Calculated properties

formula & symmetry & case & functional & remark & result & experiment \\
\hline
Na2MgSi5O12 & P2/c & Na on Mg's site & hybrid DFT (HSE06) & - & transition level above valence band (0/-1) 1.06 eV; transition level below conduction band (0/-1) 5.94 eV & - \\
LaIn$_3$S$_6$ & P2$_1$/m & - & DFT (r2SCAN) & - & density 4.96 g/cm³; energy above competing phases 31 meV/atom; cohesive energy 4.07 eV/atom & LaIn3S6 (orthorhombic, Pbam): density 4.1 g/cm³ (directly measured density) \\
Ba4NiTaO8 & Cmmm & - & DFT (PBEsol) & doubtful: the gap is so narrow that the bands may be crossed or inverted & theoretical band gap 0.1 eV & - \\
BaCa$_2$CoF$_8$ & P2/m & - & r²SCAN+U & - & Neel temperature 1.5 K; mean field temperature 4.4 K; Curie Weiss temperature -4.4 K & - \\
La2C2N & I41/amd & - & r²SCAN, for the best-conducting or the mean polarisation & above a zero of ε1 at 1.51 eV that is too damped to count & energy of the lowest plasmon for the best-conducting or the mean polarisation 11.74 eV & - \\
Ba$_4$Nb$_2$O$_9$ & P6$_3$/m & - & r²SCAN+U ΔSCF, scaled to measurement & - & estimated energy of Ce³⁺'s lowest 4f-5d absorption 3.06 eV & - \\
α-PbO & P4/nmm & thallium substitutional on lead (Tl$_\text{Pb}$) & DD-RSH-CAM & further charges may be stable & emission width at 300 K (electron capture at charge 0) 0.48 eV & - \\
SrBi$_2$O$_4$ & C2/m & self-trapped hole polaron & r²SCAN+rVV10 & - & trapping energy 0.41 eV; level above valence band 1.19 eV; distortion energy 0.78 eV; hopping barrier 0.18 eV & - \\
GaSiAsS & P3m1 & at 600 K & r²SCAN+rVV10 & - & median speed (heat carriers along the best direction) 2.3 km/s; median lifetime (heat carriers along the best direction) 17 ps & - \\
Ca$_2$Mg$_6$Zn$_3$ & P$\bar{6}$2m & - & DFT (r2SCAN) & - & mean Bader charge (Ca) 1.38 e; mean Bader charge (Mg) 0.82 e; mean Bader charge (Zn) -2.57 e & - \\
Pd5Zn6 & Immm & - & DFT (r2SCAN) & - & unscreened plasma energy of free electrons 5.65 eV; least unscreened plasma energy over polarisations 4.96 eV; plasmonic quality −ε1/ε2 at 633 nm 0.95; sunlight absorbed by an opaque piece 30 %; daylight through a 10 nm film 38 %; width of hyperbolic range 0.00 eV & - \\
V$_5$W$_4$Al & P4/mmm & - & DFT (r2SCAN) & - & plasma frequency 3.72 eV; rms Fermi velocity 3.54 ×10⁵ m/s; resistivity times mean free path 14.4 ×10⁻¹⁶ Ω m²; lowest plasma frequency 1.52 eV; highest plasma frequency 4.42 eV; resistivity times mean free path along best axis 10.4 ×10⁻¹⁶ Ω m² & - \\
U$_2$RhC$_2$ & I4/mmm & - & DFT (r2SCAN) & - & elastic constant (C11) 233 GPa; elastic constant (C12) 151 GPa; elastic constant (C13) 91.1 GPa; elastic constant (C33) 360 GPa; elastic constant (C44) 34.4 GPa; elastic constant (C66) 78.9 GPa & - \\
wurtzite-derived Zn2SbN3 & Cmc21 & - & hybrid DFT (HSE06) & - & theoretical least direct gap 1.51 eV & Zn2SbN3 (alloy, P63mc): band gap 1.55 eV (film, 4.25 K, near-band-edge photoluminescence) \\
amorphous La$_{0.7}$Y$_{0.3}$O$_{1.29}$N$_{0.14}$/4H-SiC stack & - & - & DFT (r2SCAN) & a learned potential made the glass & insulator density 5.571 g/cm³; insulator's optical permittivity 4.321 & - \\
AgZnGaS$_3$ & Cm & lithium substitutional on zinc (Li$_\text{Zn}$), optimal growth conditions for forming the defect & r²SCAN with HSE06 band edges & further charges may be stable & formation energy with Fermi level at valence band top (charge -1) 0.85 eV & - \\
Au$_2$InGa$_2$ & P6$_3$/mmc & - & G0W0 from r²SCAN & - & lifetime of electrons at 2 eV by G0W0 13.8 fs; inelastic mean free path of electrons at 2 eV by G0W0 14.2 nm; inelastic mean free path of electrons at 5 eV by G0W0 2.8 nm; lifetime of holes at 2 eV by G0W0 8.3 fs; inelastic mean free path of holes at 2 eV by G0W0 7.9 nm & - \\
Al2Bi2Se5 & P-3m1 & on the lattice of In2Bi2Se5 & hybrid DFT (HSE06) & - & density of states within about 0.2 eV of the Fermi level 0.198 states/eV per atom & - \\
LuCo$_2$Ge$_2$ & I4/mmm & neutral lutetium-site vacancy (V$_\text{Lu}$), Lu-rich regime & DFT (r2SCAN) & - & unrelaxed formation energy 3.92 eV; change of net moment 0.0 μB & - \\
amorphous Ta64Al36 oxide & - & - & r²SCAN+rVV10 & a learned potential made the glass & density 6.319 g/cm³; Young's modulus 92.492 GPa; mean coordination of the cations 5.104; mean bond length 1.903 Å; formation energy -3.075 eV/atom & - \\
Fr$_2$CuCl$_5$ & P4/mmm & biaxially strained by -1.5% in the (001) plane & DFT (r2SCAN) & - & volume 34 Å³ per atom & - \\
V$_2$Se & P4/nmm & - & rVV10 & - & density of states within about 0.4 eV of the Fermi level 0.846 states/eV per atom; highest zone-centre vibration of the computed cell 317.7 cm⁻¹ & - \\
NiV4S8 & C2/m & (001) surface, ending in S over S and 2 V and, on the other side, ending in 2 S over V & DFT (r2SCAN) & - & mean surface energy 0.62 J/m²; mean tensile surface stress averaged over directions 1.0 N/m & - \\
Zr$_3$Pt$_2$ & P4/mbm & - & DFT (r2SCAN) & - & mean Bader basin volume (Zr) 15.9 Å³; mean Bader basin volume (Pt) 26.0 Å³ & - \\
ZnGaAsS & R3m & Ga vacancy & r²SCAN with HSE06 band edges & further charges may be stable & zero phonon line (electron capture at charge +1) 0.98 eV; relaxation energy (electron capture at charge +1) 0.76 eV; mean phonon energy (electron capture at charge +1) 14 meV; lower bound on the Huang Rhys factor (electron capture at charge +1) 54.4; classical barrier to nonradiative capture (electron capture at charge +1) 0.01 eV & - \\
Zr$_3$Pd$_3$Bi$_4$ & I$\bar{4}$3d & - & DFT (r2SCAN) & - & formation energy -0.5 eV per atom & - \\
KAlO$_2$ & Fd$\bar{3}$m & - & DFT (r2SCAN) & - & mean Bader basin volume (K) 21.4 Å³; mean Bader basin volume (Al) 3.3 Å³; mean Bader basin volume (O) 19.4 Å³ & - \\
In$_3$Al$_2$As$_5$ & I$\bar{4}$m2 & - & r²SCAN+D3(BJ)-ATM & - & theoretical smallest direct gap 0.918 eV & - \\
LaGdTl6 & P4/mmm & - & DFT (r2SCAN) & - & states at the Fermi level per eV per atom of its element (La 5d) 0.70; states at the Fermi level per eV per atom of its element (La 4f) 0.12; states at the Fermi level per eV per atom of its element (Gd 5d) 0.73; states at the Fermi level per eV per atom of its element (Gd 4f) 0.061; states at the Fermi level per eV per atom of its element (Tl 6s) 0.066; states at the Fermi level per eV per atom of its element (Tl 6p) 0.33 & - \\
K$_2$H$_6$CoP$_2$O$_8$ & C2/m & nitrogen substitutional on oxygen (N$_\text{O}$) (2-fold site), site fraction 1/16 & DFT (PBEsol) & doubtful & theoretical widest gap near the Fermi level 1.399 eV & - \\
SnIr$_3$Te$_5$ & P2/m & - & hybrid DFT (HSE06) & - & theoretical band gap with spin-orbit coupling 0.00 eV & - \\
YRhB$_4$ & Pbam & - & DFT (r2SCAN) & - & percent change of axes for 1 percent of volume (a) 0.31; percent change of axes for 1 percent of volume (b) 0.30; percent change of axes for 1 percent of volume (c) 0.39 & - \\